First-principles data

Task: estimate the r2SCAN with HSE06 band edges result for the Ga vacancy in indium gallium zinc oxide in R3m (growth conditions giving the lowest defect formation energy) (remark: further charges may be stable).
Answer: formation energy with Fermi level at valence band top (charge -2) 8.34 eV and formation energy with Fermi level at valence band top (charge -3) 10.44 eV

Q: What does rVV10 give for LaPtI in P-3m1 (+2.25% biaxial strain in the (0001) plane, other dimensions held)?
A: The lowest optical phonon at the zone centre (negative if imaginary) is 39.60 cm⁻¹.

Task: estimate the r2SCAN+rVV10 result for In3 Sb1 in P6_3/mmc.
Answer: interband ε2 (3 eV) 9.4 and interband ε2 (5 eV) 1.6

Q: What does DFT (r2SCAN) give for Au1 In2 Ti3 in P4/mmm?
A: The density is 8.51 g/cm³.

Task: estimate the r2SCAN+rVV10 result for a film of delafossite PtCoO2(0001) on palmierite-type Ba3V2O8(0001) (remark: this method failed a lab check: work of separation).
Answer: work of separation 1.33 J/m²

Q: What does r2SCAN+rVV10 give for a film of hexagonal Mg(0001) on cubic BP(111)A, fit 3 (remark: this method failed a lab check: work of separation)?
A: The work of separation is 2.15 J/m².

Q: What does r2SCAN+rVV10 shifted to the HSE06 gap give for Ca1 Te4 Th1 Tl2 in P2/m?
A: The refractive index at 589 nm (nearly perpendicular to the bc plane) is 3.37, the refractive index at 589 nm (along b) is 3.43 and the refractive index at 589 nm (at 4° from c) is 3.58.

Q: What does DFT (r2SCAN) give for Al2 Co1 Hf1 in Cmcm?
A: The shear modulus is 83.2 GPa, the Young's modulus is 210 GPa, the Poisson ratio is 0.26, the density is 7.93 g/cm³, the hydrostatic bulk modulus is 148 GPa and the universal anisotropy index is 0.78.

Q: What does DFT (r2SCAN) give for Al2 Cu1 Mg1 in Cmcm?
A: The volume is 16.2 Å³ per atom.
As measured, it has a volume of 16.55 Å³/atom (diffraction).

Q: What does r2SCAN+rVV10 give for Sn2Se2S in Cmc21?
A: The states at the Fermi level is 0.46 per eV per atom.

Q: What does r2SCAN with HSE06 band edges give for an Al dopant on a Zn site in Mg1 S1 Se1 Zn1 in R3m (growth conditions giving the lowest defect formation energy)?
A: The formation energy with Fermi level at valence band top (charge +1) is -1.92 eV, the formation energy with Fermi level at valence band top (charge 0) is 1.06 eV and the formation energy with Fermi level at valence band top (charge -1) is 4.60 eV.

Q: What does r2SCAN+D3(BJ) give for niobium disulfide in P-6m2?
A: The lattice constant a is 3.330 Å, the lattice constant c is 6.512 Å, the density is 4.168 g/cm³, the mean distance to the nearest neighbour is 2.470 Å, the shortest distance from S to its first shell of neighbours is 2.470 Å and the longest distance from S to its first shell of neighbours is 2.470 Å.
When NbS2 (P-6m2) is measured, a = 3.29 Å (film, 1 layer, 30 K, LEED). When NbS2 (rhombohedral, R3m) is measured, the density is 4.4 g/cm³ (298 K).

Task: estimate the r2SCAN+rVV10 result for C7H8CuIN2O in P-1.
Answer: elastic constant (C45) 0.1 GPa, elastic constant (C46) -0.9 GPa and elastic constant (C56) 1.3 GPa

Q: What does DFT (r2SCAN) give for Ge4 Ti5 in Pnma?
A: The formation energy is -0.74 eV per atom.

Q: What does HSE06+D3 give for Al2 As1 Sb1 in I-42d?
A: The volume is 24.9 Å³ per atom.

Task: estimate the DFT (r2SCAN) result for Al1 La1 Sn1 in P-6m2.
Answer: interband ε2 (0.5 eV) 87, interband ε2 (0.75 eV) 49, interband ε2 (1 eV) 35, interband ε2 (1.25 eV) 32, interband ε2 (1.5 eV) 32 and interband ε2 (2 eV) 13

Task: estimate the DFT (r2SCAN) result for trigonal chromium(III) sulfide.
Answer: electrons per atom (filled shells, Cr 3d) 4.7, band centre from the valence band top (filled shells, Cr 3d) -2.24 eV, electrons per atom (filled shells, S 3p) 4.7 and band centre from the valence band top (filled shells, S 3p) -3.05 eV

Q: What does rMGGAC give for Cr1 Pt3 in Pm-3m (fixed CrAu3 cell)?
A: The density of states within about 0.2 eV of the Fermi level is 1.587 states/eV per atom, the mean Fermi velocity is 2.787 10⁵ m/s, the spin polarisation near the Fermi level is 43.45 % and the largest spin moment on one atom is 3.581 μB.
Measurements on unstrained Cr1 Pt3 (Pm-3m) find an ordered moment of 2.22 μB (for Cr, 300 K, ordered alloy).

Task: estimate the EAM (force field) result for TiMo7 in P4/mmm.
Answer: lowest optical phonon at the zone centre (negative if imaginary) 151.9 cm⁻¹

Q: What does Boltzmann equation in r2SCAN give for cristobalite-type BAsO4 in I-4?
A: The share of the lattice thermal conductivity that is tunnelling between modes at 300 K by the Boltzmann equation in r2SCAN is 0.26 %, the ratio of the best direction's lattice thermal conductivity to the worst's at 300 K by the Boltzmann equation in r2SCAN is 1.19, the lattice thermal conductivity in its worst direction at 300 K by the Boltzmann equation in r2SCAN is 35.66 W/(m K), the mean width of the phonons, as a share of their frequency, at 300 K by the Boltzmann equation in r2SCAN is 0.70 % and the mean lattice thermal conductivity at 300 K by the Boltzmann equation in r2SCAN is 40.28 W/(m K).

Task: estimate the r2SCAN with HSE06 band edges result for S on N's site in Ba2MgC6O6N6 in R-3 (in equilibrium with the phases into which the crystal would decompose) (remark: further charges may be stable).
Answer: formation energy with Fermi level at valence band top (charge 0) 4.20 eV and formation energy with Fermi level at valence band top (charge -1) 9.16 eV

Q: What does DFT (r2SCAN) give for Y2PtSi3 in Imm2?
A: The interband ε2 (0.5 eV) is 41, the interband ε2 (0.75 eV) is 28, the interband ε2 (1 eV) is 30, the interband ε2 (1.25 eV) is 24, the interband ε2 (1.5 eV) is 22 and the interband ε2 (2 eV) is 13.

Task: estimate the DFT (r2SCAN) result for Ge1 Mg4 Rh5 in P4/mmm.
Answer: field gradient Vzz (Ge) -3.99 ×10²¹ V/m², field gradient's asymmetry (Ge) 0.00, quadrupole coupling size (Ge) 18.9 MHz and highest NQR line (Ge) 3.15 MHz

Q: What does hybrid DFT (HSE06) give for Mg1 O6 Sc2 Zr1 in R3?
A: The calculated least direct gap is 6.22 eV and the calculated band gap with spin-orbit coupling is 6.13 eV.

Task: estimate the HSE06 with spin–orbit coupling result for n-type conduction in Al1 Ba2 Bi1 O6 in Fm-3m.
Answer: highest power factor over relaxation time (300 K) 1.7 ×10¹⁰ W/(m K² s), highest power factor over relaxation time (600 K) 4.8 ×10¹⁰ W/(m K² s) and highest power factor over relaxation time (900 K) 8.6 ×10¹⁰ W/(m K² s)

Task: estimate the r2SCAN+rVV10 result for LaIClF in R3m.
Answer: formation energy -3.06 eV per atom

Task: estimate the PBEsol+U result for Cu1 Mn2 Nb1 O6 in R3.
Answer: largest spin moment on one atom 4.600 μB

Task: estimate the DFT (r2SCAN) result for Ge1 Ni2 Pt6 in C2/m.
Answer: resistivity times mean free path along worst axis 15.3 ×10⁻¹⁶ Ω m² and spin polarisation of current 22 %

Task: estimate the r2SCAN+U result for Br6 Mg1 Np1 Rb1 in P-31c.
Answer: magnetisation 0.14 T

Task: estimate the DFT (r2SCAN) result for BaTiO in P-1.
Answer: largest atomic moment 0.07 μB, magnetisation 0.00 T and size of the spin polarisation at Fermi level 0.00 %

Task: estimate the DFT (r2SCAN) result for CdSeO4·H2O in P21/c.
Answer: elastic constant (C11) 59.0 GPa, elastic constant (C12) 20.5 GPa, elastic constant (C13) 28.5 GPa, elastic constant (C22) 73.6 GPa, elastic constant (C23) 35.1 GPa and elastic constant (C33) 62.5 GPa

Task: estimate the hybrid DFT (HSE06) result for W11MoO36 in Pmmm.
Answer: calculated band gap 1.59 eV